{"formula": "C15 SrRh₂", "xc": "PBEsol", "volume per atom [Å^3/atom]": 18}
{"formula": "cesium rubidium copper sulfide (Cs₂RbCuS₂)", "sg": "C2/c, No. 15", "xc": "r²SCAN+rVV10", "Cu EFG Vzz [10²¹ V/m²]": -11.34, "copper quadrupole asymmetry parameter": 0.02, "nuclear quadrupole resonance (NQR) frequency of copper-63 [MHz]": 30.16, "CQ(⁶³Cu) [MHz]": 60.31}
{"formula": "lutetium yttrium germanide (LuY₂Ge₂)", "sg": "P4/mbm, No. 127", "xc": "r2SCAN", "remark": "the magnetic order is undecided", "maximum local magnetic moment [μB]": 0.05, "μ0M [T]": 0.03, "unsigned degree of spin polarisation at EF [%]": 9, "lowest energy among non-FM spin configurations, referenced to FM [meV per magnetic atom]": 0.1}
{"formula": "Ge₂As₂Te₅", "sg": "P3̄m1, No. 164", "case": "Al substituting for Ge, 1 in every 8 substituted", "xc": "rev-vdW-DF2", "length of lattice vector a [angstrom]": 4.141, "c-axis lattice parameter [angstrom]": 16.62, "average of the 6 shortest interatomic distances from the doping site [angstrom]": 2.888, "change in average atomic volume [%]": -0.684}
{"formula": "L12 Ni₃Ge", "xc": "PBE", "lowest optical phonon frequency at Γ (imaginary shown as negative) [1/cm]": 160.1}
{"formula": "silver aluminum indium telluride (Ag₂AlInTe₄)", "sg": "I4̄, No. 82", "xc": "PBEsol", "remark": "doubtful", "low-frequency dielectric constant": 13}
{"formula": "yttrium gallium nitride (YGa₃N₄)", "sg": "Pm3̄m, No. 221", "xc": "LDA", "calculated bandgap energy [eV]": 0.0}
{"formula": "iron molybdenum nitride (Fe₂Mo₃N₆)", "sg": "P6₃/mcm, No. 193", "xc": "r2SCAN", "net magnetic moment μ [μB/atom]": 0.0}
{"formula": "intermetallic MoTaW₂", "sg": "P4mm, No. 99", "xc": "PBEsol", "elastic stiffness coefficient c13 [GPa]": 183.1, "elastic stiffness coefficient c33 [GPa]": 478.9, "elastic stiffness coefficient c44 [GPa]": 116.6, "orientationally averaged unscreened plasma frequency [eV]": 7.288, "Drude plasma frequency for light polarized in the basal plane [eV]": 7.274, "intraband plasma frequency ωp (E ∥ c) [eV]": 7.315}
{"formula": "lithium silver hydride (Li₄AgH₃)", "sg": "R3̄m, No. 166", "xc": "optB86b-vdW", "formation energy per atom [eV/atom]": -0.4}
{"formula": "intermetallic NiAuSnBi", "sg": "P2₁/m, No. 11", "case": "non-spin-polarized", "xc": "r2SCAN", "mass per unit volume [g cm⁻³]": 11.52, "atomization energy per atom [eV/atom]": 3.50, "N(EF) [per eV per atom]": 0.463}
{"formula": "AcCoN3", "sg": "C2/m", "xc": "Boltzmann equation in r²SCAN", "directionally averaged lattice thermal conductivity κL at 300 K from the r2SCAN phonon BTE [W m⁻¹ K⁻¹]": 2.61, "r2SCAN κph at 300 K for a crystallite size of 50 nm [W m⁻¹ K⁻¹]": 1.6}
{"formula": "Ag2XeF6", "sg": "Cmce", "xc": "r2SCAN", "mass per unit volume [g cm⁻³]": 5.15, "energy above the lowest-energy combination of other phases [meV atom⁻¹]": 18, "atomization energy per atom [eV/atom]": 2.29}
{"formula": "rock-salt BaS", "sg": "Fm-3m", "case": "+1% biaxial strain in the (001) plane", "xc": "PBE+D3(BJ)+SOC", "remark": "doubtful", "electron band mass [m_e]": 0.44}
{"formula": "Au", "sg": "Fm-3m", "xc": "r2SCAN", "compression modulus [GPa]": 154, "observed": "bulk modulus = 173 GPa"}
{"formula": "Th2COCl2", "sg": "P-4m2", "xc": "r2SCAN", "volume per atom [Å^3/atom]": 20}
{"formula": "NaTa2S4", "sg": "Pmm2", "xc": "r2SCAN", "mass per unit volume [g cm⁻³]": 5.97, "atomization energy per atom [eV/atom]": 5.49, "N(EF) [per eV per atom]": 0.34}
{"formula": "gallium aluminum nitride (GaAl₂N₃)", "sg": "P3m1, No. 156", "case": "(0001) biaxial strain, ε = -3%", "xc": "PBEsol", "elastic stiffness coefficient c33 [GPa]": 486.4, "elastic stiffness coefficient c44 [GPa]": 88.84, "E_strained − E_unstrained [meV atom⁻¹]": 31.44, "average in-plane normal stress (+ tensile, − compressive) [GPa]": -15.84, "ν_VRH": 0.294, "longitudinal sound velocity vl (polycrystalline) [km/s]": 9.345}
{"formula": "FeCrBr4", "sg": "P21212", "xc": "r²SCAN+U+rVV10", "net magnetic moment μ [μB/atom]": 0.0}
{"formula": "Rb2PtC2", "sg": "P-3m1", "case": "on the lattice of Cs2PtC2", "xc": "HSE06@PBE", "calculated bandgap energy [eV]": 1.7}
{"formula": "tungsten phosphide (WP)", "sg": "P6̄m2, No. 187", "case": "(112̄0)-oriented surface, 6.4 Å thick", "xc": "PBEsol", "surface energy [J/m^2]": 2.6}
{"formula": "intermetallic TiTaCo₆", "sg": "P6̄m2, No. 187", "xc": "SevenNet-l3i5 (machine-learned potential)", "elastic stiffness coefficient c44 [GPa]": 53.40, "ν_VRH": 0.381, "longitudinal sound velocity vl (polycrystalline) [km/s]": 5.364, "isotropic aggregate VS [km/s]": 2.354, "elastic Debye temperature θD [K]": 346.8}
{"formula": "intermetallic LiMg₂Ga", "sg": "Fm3̄m, No. 225", "xc": "r2SCAN", "mass per unit volume [g cm⁻³]": 2.88, "energy above the lowest-energy combination of other phases [meV atom⁻¹]": 2, "atomization energy per atom [eV/atom]": 2.16, "N(EF) [per eV per atom]": 0.21}
{"formula": "RbZrSF3", "sg": "Pmma", "xc": "HSE06", "calculated smallest valence-to-conduction band separation at the same k-point [eV]": 3.04}
{"formula": "strontium beryllium nitride (SrBe₂N₂)", "sg": "I4/mcm, No. 140", "xc": "the RPA on the volume (on PBEsol's orbitals)", "RPA equilibrium volume [Å^3/atom]": 11.84, "observed": "volume = 11.93 Å³/atom (diffraction)"}
{"formula": "intermetallic Pt₂Al₃", "sg": "P3̄m1, No. 164", "xc": "PET-OMAD-S (machine-learned potential)", "volume per atom [Å^3/atom]": 16}
{"formula": "yttrium ruthenium phosphide (YRu₂P₂)", "sg": "I4/mmm, No. 139", "xc": "WC", "volume per atom [Å^3/atom]": 15}
{"formula": "lithium platinum hydride (LiPtH₂)", "sg": "R3̄m, No. 166", "xc": "PBEsol", "electron-phonon resistivity at 300 K along the direction of highest conductivity [μΩ cm]": 3.04, "ρ_max/ρ_min over crystal directions": 136.04, "electron-phonon resistivity at 77 K in the Ziman approximation [μΩ cm]": 0.78, "temperature coefficient of resistivity (TCR) due to electron-phonon scattering at 300 K [% per K]": 0.36, "τ_Drude(300 K) [fs]": 34.8, "unscreened plasma energy ħω_p calculated with the PBEsol functional [eV]": 5.56}
{"formula": "lanthanum lithium germanide (LaLiGe)", "sg": "P6₃mc, No. 186", "xc": "PBEsol", "calculated bandgap energy [eV]": 0.0}
{"formula": "magnesium beryllium phosphide (MgBe₅P₄)", "sg": "P2/m, No. 10", "xc": "r2SCAN", "mass per unit volume [g cm⁻³]": 2.33, "atomization energy per atom [eV/atom]": 3.87}
{"formula": "KNO", "sg": "P1̄, No. 2", "xc": "r²SCANh", "calculated bandgap energy [eV]": 3.7}
{"formula": "A15 Zr₃Au", "xc": "r2SCAN", "volume per atom [Å^3/atom]": 21, "observed": "volume = 20.64 Å³/atom (diffraction)"}